r²SCAN predicts that Cr2AlC [No. 160] has a relative volume increase due to zero-point motion of 0.88 % of volume, an average atomic volume at 300 K of 11.40 Å³/atom, a density at 300 K of 5.21 g cm⁻³, a static-lattice bulk modulus of 163 GPa, a bulk modulus at 0 K of 157 GPa and a bulk modulus at 300 K of 154 GPa. In the lab, Cr2AlC (P63/mmc) shows a density of 5.17 g/cm³ (polycrystal, dense hot-pressed sample) and a bulk modulus of 165 GPa (powder, synchrotron X-ray diffraction in diamond-anvil cell).

r²SCAN+rVV10 predicts that Cu2ZnGeTe4 [I-42m] has a relative volume increase due to zero-point motion of 0.40 % of volume, an average atomic volume at 300 K of 27.02 Å³/atom, a density at 300 K of 5.96 g cm⁻³, a static-lattice bulk modulus of 57 GPa, a bulk modulus at 0 K of 56 GPa and a bulk modulus at 300 K of 55 GPa. When it is measured, the density is 6.067 g/cm³ (stannite, 300 K, X-ray).

r²SCAN predicts that Ta3W [No. 71] has a relative volume increase due to zero-point motion of 0.17 % of volume, an average atomic volume at 300 K of 17.53 Å³/atom, a density at 300 K of 17.21 g cm⁻³, a static-lattice bulk modulus of 225 GPa, a bulk modulus at 0 K of 223 GPa and a bulk modulus at 300 K of 221 GPa.

r²SCAN predicts that Hf3Ni2Si3 [No. 63] has a relative volume increase due to zero-point motion of 0.41 % of volume, an average atomic volume at 300 K of 15.19 Å³/atom, a density at 300 K of 10.07 g cm⁻³, a static-lattice bulk modulus of 179 GPa, a bulk modulus at 0 K of 176 GPa and a bulk modulus at 300 K of 173 GPa. Measurements on it find a volume of 15.35 Å³/atom (diffraction) and a density of 9.97 g/cm³ (orthorhombic, X-ray density, X-ray diffraction).

r²SCAN gives Mo3Te4 [R-3] a relative volume increase due to zero-point motion of 0.25 % of volume, an average atomic volume at 300 K of 26.65 Å³/atom, a density at 300 K of 7.11 g cm⁻³, a static-lattice bulk modulus of 37 GPa, a bulk modulus at 0 K of 36 GPa and a bulk modulus at 300 K of 35 GPa. Measurements on Mo3Te4 (R-3) find a volume of 24.94 Å³/atom (293 K, diffraction).